Bi$_{2}$O$_{2}$S (space group Pnnm, #58), n-type conduction by HSE06 + spin-orbit coupling → Seebeck coefficient (1e+18 cm⁻³ doping, 300 K) -314 μV/K, Seebeck coefficient (1e+19 cm⁻³ doping, 300 K) -137 μV/K, Seebeck coefficient (1e+20 cm⁻³ doping, 300 K) -38 μV/K
La$_{6}$MnSn$_{2}$S$_{14}$ (space group P3, #143), 300 K by r²SCAN → cubic anharmonicity of the forces at classical thermal amplitudes as a percentage of the harmonic term 18, percent 4-phonon contribution to τ⁻¹ of heat-carrying phonons 6, 100 × κ$_{C}$/(κ$_{P}$ + κ$_{C}$) 16
PdHfO$_{4}$ (space group Pnc2, #30) by HSE → theoretical energy band gap 2.1 eV
ordered YAgSe$_{0.5}$S$_{1.5}$ (space group Cm, #8) by r²SCAN → conduction-band effective mass 0.48 m0
Be2SnGeP4 (space group I-4) by r²SCAN → number of electrons in occupied 5s states per Sn atom 1.2, Sn 5s-band center vs. VBM (occupied states) -8.03 eV, number of electrons in occupied 5p states per Sn atom 2.2, number of electrons in occupied 4s states per Ge atom 1.3, Ge 4s-band center vs. VBM (occupied states) -9.60 eV, number of electrons in occupied 4p states per Ge atom 2.4
Sr$_{8}$Mn$_{2}$PtN$_{8}$ (space group C2/m, #12) by r²SCAN → mean atomic volume 19 Å³ per atom
ordered ZnSn$_{0.5}$Ge$_{0.5}$N$_{2}$ (space group I-4, #82) by r²SCAN (remark: signs depend on the cell's orientation) → electronic part of the linear electro-optic coefficient r$_{51}$ 0.52 pm/V, electronic part of the linear electro-optic coefficient r$_{13}$ 0.52 pm/V, electronic part of the linear electro-optic coefficient r$_{63}$ 0.16 pm/V, electronic part of the linear electro-optic coefficient r$_{41}$ 0.16 pm/V
Ba$_{2}$TiSe$_{3}$S (space group Immm, #71) by r²SCAN + spin-orbit coupling (remark: The undoped crystal's own electrons and holes change the coefficient by 10 μV/K or more up to 10²⁰ per cm³ at 300 K, up to 10²⁰ at 600 K and up to 10²¹ at 900 K, and the second set's often at heavier doping and lower temperature too. Those values, of which some even have their sign reversed, hang on the gap, and on giving electrons and holes the same relaxation time. r2SCAN usually makes a gap too narrow. HSE06 gives these bands a gap of 0.36 eV) → S$_{undoped}$(300 K) with DOS scattering -119 μV/K, S$_{undoped}$(600 K) with DOS scattering -97 μV/K, S$_{undoped}$(900 K) with DOS scattering -85 μV/K
Fe$_{3}$Si (space group P6$_{3}$/mmc, #194) by r²SCAN → shear modulus G 59.8 GPa, elastic modulus 160 GPa, Poisson coefficient 0.34, mass density 7.09 g/cm³, bulk modulus −V(∂P/∂V) 168 GPa, universal anisotropy factor A$_{U}$ 1.1; vs measured: Fe3Si (Fm-3m): shear modulus = 88 GPa (experimental value quoted from Rausch and Kayser), Young's modulus = 200 GPa (polycrystal, 293 K, flexural resonance), density = 7.191 g/cm³ (single crystal, 293 K)
ordered Cd$_{0.2}$Hg$_{0.2}$Zn$_{0.6}$S$_{0.6}$Te$_{0.4}$ (space group Cm, #8) by Stillinger-Weber (force field) → v$_{t}$ (polycrystal) 2.231 km s⁻¹, Debye temperature from elastic wave velocities 255.0 K
bcc Cr by HSE06+D3 → compression modulus 116 GPa; vs measured: bulk modulus = 152.3 GPa (bcc, 298 K, derived from single-crystal elastic constants)
La$_{2}$CoNi (space group P-3m1, #164), m/n superlattice, m = 1, n = 1 by MACE-MPA-0 (machine-learned potential) → mean atomic volume 23 Å³ per atom
Sc$_{2}$Rh$_{4}$Pd$_{2}$B (space group I4/mmm, #139) by r²SCAN → slope of ln(magnetic moment) vs. ln(volume) 7.71, bulk modulus −V(∂P/∂V) 192 GPa
cubic RuSe$_{2}$, interstitial hydrogen atom (H$_{i}$) by r²SCAN with HSE06 band edges → (0/+1) CTL above the VBM 1.25 eV, (0/+1) CTL below the CBM 0.01 eV
CaBeSi (space group F-43m, #216) by TASK → conduction-band effective mass 0.39 m0
Ag$_{4}$Au$_{5}$Ge (space group P4/mmm, #123) by r²SCAN → mass density 14.1 g/cm³
SrBa$_{2}$Zn$_{2}$Ga$_{2}$ (space group R-3m, #166) by GGA-PBEsol → ρ(300 K) 100 micro-ohm cm
KCuSe (space group Cmcm, #63), fixed KCuS cell by GGA-PBEsol → static ε$_{r}$ 7
ScMg$_{3}$Pd$_{4}$ (space group P4/mmm, #123) by r²SCAN → ratio of absorption cross-section to particle volume for a small sphere suspended in water at wavelengths of 400 to 700 nm 26 μm²/μm³, ratio of absorption cross-section to particle volume for a small sphere suspended in water at wavelengths of 700 to 1350 nm 4.2 μm²/μm³
BaAg$_{2}$SiSe$_{2}$S$_{2}$ (space group C2, #5), n-type conduction by HSE06 + spin-orbit coupling → peak τ-scaled power factor σS²/τ at 300 K 2.8 ×10¹⁰ W/(m K² s), peak τ-scaled power factor σS²/τ at 600 K 9.5 ×10¹⁰ W/(m K² s), peak τ-scaled power factor σS²/τ at 900 K 18 ×10¹⁰ W/(m K² s)
Cu$_{2}$Te (space group C2/m, #12) by r²SCAN → mass density 7.14 g/cm³, decomposition energy (negative if stable) 12 meV/atom, cohesive energy 3.42 eV atom⁻¹, DOS(E$_{F}$) 0.23 per eV per atom; vs measured: Cu2Te (phase not stated): density = 7.27 g/cm³, cohesive energy = 3.18 eV per atom (heats of formation)
PdPt$_{2}$ (space group P6$_{3}$/mmc, #194) by r²SCAN, intrinsic part, bands filled at 300 K → spin Hall conductivity (r2SCAN) 2024 ħ/e S/cm, σ$_{SH}$ (r2SCAN, spin ∥ spin current) 74 ħ/e S/cm
DyFeO3 (space group Pnma) by r²SCAN → mean atomic volume 11 Å³ per atom; vs measured: volume = 11.31 Å³/atom (293 K, diffraction)
Cu$_{3}$Si (space group Imm2, #44) by r²SCAN → hyperbolic window width 0.00 eV, average imaginary part of the interband relative permittivity (800–2500 nm) 22